Calculated properties

We ran r²SCAN on the manganese selenide Mn₇Se₈ (space group C2/m) and found that its G-modulus is 20 GPa and its Young's modulus (Y) is 53 GPa.

When ordered La₂Se₀.₅S₂.₅ (space group Immm) is calculated with r²SCAN+rVV10, the G-modulus is 26.5 GPa, the Young's modulus (Y) is 70.1 GPa, the Poisson ratio is 0.32, the volumetric mass density is 4.59 g/cm³, the bulk modulus is 65.7 GPa and the A^U is 0.88.

When Co3Rh4Be3 (space group P4/mmm) is calculated with PBEsol, the G-modulus is 106 GPa and the Young's modulus (Y) is 276 GPa.

We ran r²SCAN on BaSrNF (space group R3m) and found that its G-modulus is 19.4 GPa, its Young's modulus (Y) is 51.6 GPa, its Poisson ratio is 0.33, its volumetric mass density is 5.18 g/cm³, its bulk modulus is 50.6 GPa and its A^U is 4.0.

When the rhodium vanadium selenide RhVSe₄ (space group Cm) is calculated with r²SCAN+rVV10, the G-modulus is 24.3 GPa, the Young's modulus (Y) is 61.8 GPa, the Poisson ratio is 0.27, the volumetric mass density is 6.42 g/cm³, the bulk modulus is 33.4 GPa and the A^U is 4.6.

We ran r²SCAN on the Ca-Pt-Zn compound Ca₃Pt₇Zn₂ (space group R3̄m) and found that its G-modulus is 58.3 GPa, its Young's modulus (Y) is 154 GPa, its Poisson ratio is 0.32, its volumetric mass density is 12.3 g/cm³, its bulk modulus is 145 GPa and its A^U is 0.36.

When Sc5TaIr6 (space group Immm) is calculated with r²SCAN, the G-modulus is 84.3 GPa, the Young's modulus (Y) is 220 GPa, the Poisson ratio is 0.31, the volumetric mass density is 13 g/cm³, the bulk modulus is 189 GPa and the A^U is 0.12.

When Ba₄AuAsO (space group Cmcm) is calculated with r²SCAN+rVV10, the G-modulus is 17.2 GPa, the Young's modulus (Y) is 45.2 GPa, the Poisson ratio is 0.31, the volumetric mass density is 6.11 g/cm³, the bulk modulus is 39.8 GPa and the A^U is 0.33.

We ran r²SCAN on famatinite Cu₃SbS₄ and found that its G-modulus is 30 GPa and its Young's modulus (Y) is 80 GPa.

We ran r²SCAN on MnPd5Bi (space group P4/mmm) and found that its G-modulus is 46.6 GPa, its Young's modulus (Y) is 125 GPa, its Poisson ratio is 0.35, its volumetric mass density is 10.9 g/cm³, its bulk modulus is 135 GPa and its A^U is 0.86.

When Sc3RhSi3 (space group Pnma) is calculated with r²SCAN, the G-modulus is 81 GPa and the Young's modulus (Y) is 201 GPa.

We ran r²SCAN on ZnTiO₃ (zinc metatitanate) (space group R3̄c) and found that its G-modulus is 103 GPa, its Young's modulus (Y) is 266 GPa, its Poisson ratio is 0.30, its volumetric mass density is 5.23 g/cm³, its bulk modulus is 215 GPa and its A^U is 0.24. Experiment gives ZnTiO3 (R-3) a density of 5.16 g/cm³.

We ran r²SCAN+rVV10 on CdIn₄Sb₄Se (space group R3m) and found that its G-modulus is 20.8 GPa, its Young's modulus (Y) is 54.3 GPa, its Poisson ratio is 0.31, its volumetric mass density is 5.64 g/cm³, its bulk modulus is 46.5 GPa and its A^U is 0.71.

When the dysprosium platinum boride DyPt₃B (space group P4mm) is calculated with r²SCAN, the G-modulus is 62.6 GPa, the Young's modulus (Y) is 170 GPa, the Poisson ratio is 0.36, the volumetric mass density is 16 g/cm³, the bulk modulus is 198 GPa and the A^U is 0.72.

When Rb3AlO3 (space group C2/m) is calculated with r²SCAN, the G-modulus is 13.7 GPa, the Young's modulus (Y) is 37.1 GPa, the Poisson ratio is 0.35, the volumetric mass density is 4.04 g/cm³, the bulk modulus is 40.8 GPa and the A^U is 4.6.

We ran r²SCAN+U on NiGeAsO6 (space group P-31c) and found that its G-modulus is 74.2 GPa, its Young's modulus (Y) is 195 GPa, its Poisson ratio is 0.31, its volumetric mass density is 5.76 g/cm³, its bulk modulus is 168 GPa and its A^U is 1.2.

When SiB₂P₂ (space group I4₁md) is calculated with r²SCAN, the G-modulus is 139 GPa and the Young's modulus (Y) is 317 GPa.

When ThPdSi (space group P63mc) is calculated with r²SCAN, the G-modulus is 49 GPa and the Young's modulus (Y) is 131 GPa.

When the La-Ni-Pb compound La₁₂Ni₆Pb (space group Im3̄) is calculated with r²SCAN+rVV10, the G-modulus is 8 GPa and the Young's modulus (Y) is 21 GPa.

When PbTb4Te3 (space group Pm-3m) is calculated with r²SCAN+rVV10, the G-modulus is 37 GPa and the Young's modulus (Y) is 94 GPa.

When the copper iridium telluride CuIrTe₄ (space group C2/m) is calculated with r²SCAN+rVV10, the G-modulus is 30.8 GPa, the Young's modulus (Y) is 77.9 GPa, the Poisson ratio is 0.26, the volumetric mass density is 8.74 g/cm³, the bulk modulus is 54.4 GPa and the A^U is 0.54.

When the palladium platinum germanide PdPtGe₂ (space group P2₁/m) is calculated with r²SCAN, the G-modulus is 59.8 GPa, the Young's modulus (Y) is 158 GPa, the Poisson ratio is 0.32, the volumetric mass density is 11.4 g/cm³, the bulk modulus is 145 GPa and the A^U is 0.40.

We ran r²SCAN on the titanium boride Ti₅B₆ (space group Cmmm) and found that its G-modulus is 218 GPa and its Young's modulus (Y) is 495 GPa.

When the Dy-Mn compound DyMn₂ (space group Fd3̄m) is calculated with r²SCAN, the G-modulus is 45.2 GPa, the Young's modulus (Y) is 107 GPa, the Poisson ratio is 0.18, the volumetric mass density is 7.58 g/cm³, the bulk modulus is 56.5 GPa and the A^U is 0.02. When it is measured, the bulk modulus is 63 GPa (powder, energy-dispersive XRD in diamond anvil cell).